{"formula": "Sc8IrIn2", "sg": "Immm", "xc": "r²SCAN", "density of electronic states at ε_F [per eV per atom]": 0.67}
{"formula": "Bi3O2Se3", "sg": "I4/mmm", "xc": "r2SCAN + spin-orbit coupling", "remark": "The undoped crystal's own electrons and holes change the coefficient by 10 μV/K or more up to 10¹⁹ per cm³ at 300 K, up to 10²⁰ at 600 K and up to 10²⁰ at 900 K, and the second set's often at heavier doping and lower temperature too. Those values, of which some even have their sign reversed, hang on the gap, and on giving electrons and holes the same relaxation time. r2SCAN usually makes a gap too narrow", "intrinsic S at 300 K [μV K⁻¹]": -247, "intrinsic S at 600 K [μV K⁻¹]": -142, "intrinsic S at 900 K [μV K⁻¹]": -106}
{"formula": "ordered K0.4Li0.6F", "sg": "Amm2, #38", "xc": "r2SCAN shifted to the HSE06 gap", "direct absorption edge (α = 1 μm⁻¹) [eV]": 8.71, "calculated excess of the optical onset over the energy gap [eV]": 0.09, "direct absorption edge (α = 10 μm⁻¹) [eV]": 9.36, "589 nm absorption coefficient due to k-conserving transitions [per μm]": 0.00, "ideal solar cell efficiency for a 0.5 μm thick absorber with direct absorption only [%]": 0.0}
{"formula": "GeSi5", "sg": "I-4m2, #119", "case": "at 2 GPa", "xc": "PBEsol", "lowest q = 0 optical phonon frequency ν_opt (minus sign if imaginary) [cm⁻¹]": 103.4, "lattice thermal conductivity at 300 K, averaged over x, y and z [W m-1 K-1]": 54.35, "phonon thermal conductivity κ_ph in the plane normal to c at 300 K [W m-1 K-1]": 58.58, "direction-averaged lattice contribution to the thermal conductivity at 300 K with every element isotopically pure [W m-1 K-1]": 59.32}
{"formula": "ZnHgMgTe3(010) slab", "sg": "Cm, #8", "case": "4.5 Å film", "xc": "HSEsol", "remark": "doubtful: it includes the strain energy of another functional's geometry", "E_surf [J/m²]": 0.2}
{"formula": "Ra2CdP3O11", "sg": "Imm2, #44", "xc": "r²SCAN", "distance to the convex hull [meV/atom]": 49, "E_coh per atom [eV per atom]": 5.24, "crystal density [g/cc]": 5.49, "ΔE_f with SOC [eV per atom]": -2.568}
{"formula": "Ni4TaTi", "sg": "P4/mmm, #123", "xc": "r²SCAN", "Ti–Ni nearest-neighbor distance [Å]": 2.54, "Ta–Ni nearest-neighbor distance [Å]": 2.55}
{"formula": "ordered BaSe0.25S0.75", "sg": "Cmmm, #65", "case": "at 600 K", "xc": "r2SCAN+rVV10", "phonon frequency below which 50% of the heat is carried for a grain size of 100 nm [cm⁻¹]": 52, "phonon frequency below which 90% of the heat is carried for a grain size of 100 nm [cm⁻¹]": 100}
{"formula": "Ni4Ta3(110) slab", "sg": "I4/mmm, #139", "case": "no spin", "xc": "r²SCAN", "E_surf [J/m²]": 2.5}
{"formula": "Na2S2O3", "sg": "P2_1/c, #14", "xc": "r²SCAN", "second-order elastic constant C11 [GPa]": 52.0, "second-order elastic constant C12 [GPa]": 23.1, "second-order elastic constant C13 [GPa]": 16.7, "second-order elastic constant C22 [GPa]": 49.0, "second-order elastic constant C23 [GPa]": 20.7, "second-order elastic constant C33 [GPa]": 50.8}
{"formula": "AlGeNO2", "sg": "Imma, #74", "xc": "HSE06", "calculated lowest direct band-gap energy E_dir [eV]": 0.882, "m_h* (harmonic average over directions) [m₀]": 0.575}
{"formula": "RbSrRhF6", "sg": "Imma", "xc": "r²SCAN", "formation energy from the elements [eV per atom]": -2.9}
{"formula": "CrLaGe3", "sg": "P6_3/mmc, #194", "xc": "r²SCAN", "thermal expansion coefficient along the a axis at 300 K [10⁻⁶/K]": 14.4, "b-axis CTE at 300 K [10⁻⁶/K]": 14.4, "coefficient of thermal expansion (CTE) in the c direction at 300 K [10⁻⁶/K]": 17.3}
{"formula": "SrSbS2F", "sg": "P4/nmm, #129", "xc": "r2SCAN+rVV10", "average volume of strontium atoms by Bader partitioning [Å3]": 16.6, "average volume of antimony atoms by Bader partitioning [Å3]": 22.0, "average volume of sulfur atoms by Bader partitioning [Å3]": 28.3, "average volume of fluorine atoms by Bader partitioning [Å3]": 13.2}
{"formula": "ReO3-type WO3", "case": "+2.25% shear strain between [001] and [110]", "xc": "PBEsol", "remark": "without LO-TO splitting", "highest optical phonon frequency at Γ [cm⁻¹]": 598}
{"formula": "SrKSb", "sg": "P4/nmm, #129", "xc": "r2SCAN+rVV10", "distance to the convex hull [meV/atom]": 65, "E_coh per atom [eV per atom]": 2.81, "crystal density [g/cc]": 3.18, "ΔE_f with SOC [eV per atom]": -0.925}
{"formula": "Bi2SnSe4", "sg": "R-3m", "xc": "r2SCAN+rVV10", "average second-order on-site IFC of Bi atoms [N/m]": 83, "average second-order on-site IFC of Sn atoms [N/m]": 50, "average second-order on-site IFC of Se atoms [N/m]": 68}
{"formula": "CaAgAs", "sg": "P4/nmm", "experiment": "CaAgAs (P-62m): volume 21.32 Å³/atom (diffraction)", "xc": "r²SCAN", "volume [Å³/atom]": 22}
{"formula": "AgKO", "sg": "I4/mmm, #139", "xc": "r²SCAN", "mean Bader charge on potassium atoms [e]": 0.82, "mean Bader charge on silver atoms [e]": 0.33, "mean Bader charge on oxygen atoms [e]": -1.15}
{"formula": "Bi4O7", "sg": "P-1, #2", "case": "electron carriers", "xc": "HSE06 + spin-orbit coupling", "thermopower at 600 K for a doping level of 1e+18 cm⁻³ [μV K⁻¹]": -614, "thermopower at 600 K for a doping level of 1e+19 cm⁻³ [μV K⁻¹]": -416, "thermopower at 600 K for a doping level of 1e+20 cm⁻³ [μV K⁻¹]": -222, "thermopower at 600 K for a doping level of 1e+21 cm⁻³ [μV K⁻¹]": -62}
{"formula": "Rh2CeAs2", "sg": "P4/nmm, #129", "xc": "r²SCAN", "Rh–As nearest-neighbor distance [Å]": 2.43, "Ce–As nearest-neighbor distance [Å]": 3.22}
{"formula": "ScGe2TaO8", "sg": "I-4, #82", "xc": "PBEsol", "remark": "doubtful: two programs disagree under PBEsol", "lattice thermal conductivity at 300 K, averaged over x, y and z [W m-1 K-1]": 6.818, "phonon thermal conductivity κ_ph in the plane normal to c at 300 K [W m-1 K-1]": 7.618, "phonon thermal conductivity along the c-axis at 300 K [W m-1 K-1]": 5.218, "direction-averaged lattice contribution to the thermal conductivity at 300 K with every element isotopically pure [W m-1 K-1]": 6.857}
{"formula": "ZnAl2", "sg": "P-3m1", "xc": "rev-vdW-DF2", "net magnetization [μB per atom]": 0.0}
{"formula": "AlFeCa2O5", "sg": "Ima2, #46", "xc": "r2SCAN+U", "isochoric specific heat capacity (298 K) [J g⁻¹ K⁻¹]": 0.706}
{"formula": "hexagonal MgB2", "case": "positive charge carriers (holes)", "xc": "r2SCAN + spin-orbit coupling", "remark": "The undoped crystal's own electrons and holes change the coefficient by 10 μV/K or more up to 10²¹ per cm³ at 300 K, up to 10²¹ at 600 K and up to 10²¹ at 900 K, and the second set's often at heavier doping and lower temperature too. Those values hang on the overlap, and on giving electrons and holes the same relaxation time. r2SCAN can close a real gap. HSE06 gives these bands no gap", "thermopower at 900 K for a doping level of 1e+18 cm⁻³ [μV K⁻¹]": 8, "thermopower at 900 K for a doping level of 1e+19 cm⁻³ [μV K⁻¹]": 8, "thermopower at 900 K for a doping level of 1e+20 cm⁻³ [μV K⁻¹]": 8, "thermopower at 900 K for a doping level of 1e+21 cm⁻³ [μV K⁻¹]": 8}
{"formula": "Pt2Ba5Ge", "sg": "I4/mcm, #140", "xc": "r²SCAN", "calculated fundamental gap including spin–orbit effects [eV]": 0.00}
{"formula": "NbAg3Te2Se2", "sg": "Cmm2, #35", "xc": "r2SCAN and r2SCAN+rVV10", "remark": "signs depend on the cell's orientation", "ionic Pockels coefficient r51 [pm/V]": -0.13, "ionic Pockels coefficient r33 [pm/V]": 0.46, "ionic Pockels coefficient r13 [pm/V]": -0.90, "ionic Pockels coefficient r23 [pm/V]": 0.06, "ionic Pockels coefficient r42 [pm/V]": 0.30}
{"formula": "trigonal ErH3", "experiment": "ErH3 (hexagonal (hcp metal sublattice), P-3c1): bulk modulus 70 GPa (pressure derivative fixed at 4, equation of state fit); ErH3 (hexagonal, P-3c1): density 7.63 g/cm³", "xc": "r²SCAN", "shear elastic modulus [GPa]": 62.6, "tensile modulus [GPa]": 152, "lateral contraction ratio ν": 0.21, "crystal density [g/cc]": 7.80, "bulk modulus [GPa]": 87.7, "universal anisotropic index": 0.49}
{"formula": "Ir3Rh", "sg": "Pm-3m", "xc": "HSE06", "lowest q = 0 optical phonon frequency ν_opt (minus sign if imaginary) [cm⁻¹]": 144.4}
{"formula": "Ga2Ta3Hf", "sg": "Fmm2, #42", "xc": "r²SCAN", "shear elastic modulus [GPa]": 121, "tensile modulus [GPa]": 297, "lateral contraction ratio ν": 0.23, "crystal density [g/cc]": 13.8, "bulk modulus [GPa]": 183, "universal anisotropic index": 0.18}
{"formula": "YMn4Ge6", "sg": "I-42m", "xc": "r²SCAN", "plasma energy ħω_p [eV]": 1.07, "rms electron group velocity at E_F [×10⁵ m/s]": 1.79, "ρ_0 × λ [×10⁻¹⁶ Ω m²]": 87.3}
{"formula": "LuSr2AsO6", "sg": "Fm-3m, #225", "xc": "r²SCAN", "CBM effective mass [m₀]": 0.38}